First-principles data

Within r²SCAN+rVV10, HgNbSe₃ (No. 4) is found to have a volume of 26 A^3/atom.

In the lab, BaZn2As2 (Pnma) shows a volume of 23.19 Å³/atom (diffraction). Within DFT (r2SCAN), alpha-BaZn₂As₂ (No. 62) is found to have a volume of 23 A^3/atom.

Within DFT (r2SCAN), Ra₂PtCmO₆ (No. 225) is found to have a volume of 16 A^3/atom.

Within r²SCAN+rVV10, Cs₂Zn₃Se₄ (No. 72) is found to have a volume of 28 A^3/atom.

Ba₈NSe₃S₃ (No. 166) was studied in r²SCAN+rVV10, where its volume equals 35 A^3/atom.

Experiment gives SnSe (Fm-3m) a volume of 27.27 Å³/atom (diffraction). SnSe (Cmmm) was studied in r²SCAN+rVV10, where its volume equals 26 A^3/atom.

Mn3FePd4 (P4/mmm) was studied in rVV10 (remark: not the ground state), where its volume equals 15 A^3/atom.

Within DFT (r2SCAN), Cs2AlF6 (Fm-3m) is found to have a volume of 20 A^3/atom.

FePt₅Ag₂ (No. 139) was studied in DFT (r2SCAN), where its volume equals 15 A^3/atom.

Within DFT (r2SCAN), ordered CaMg₀.₅Zn₃.₅ (No. 115) is found to have a volume of 19 A^3/atom.

Within PET-MAD-S 1.6 (machine-learned potential), Ba₂MgP₂ (No. 36) is found to have a volume of 31 A^3/atom.

Within DFT (r2SCAN), Ag₂GaS₃ (No. 9) is found to have a volume of 22 A^3/atom.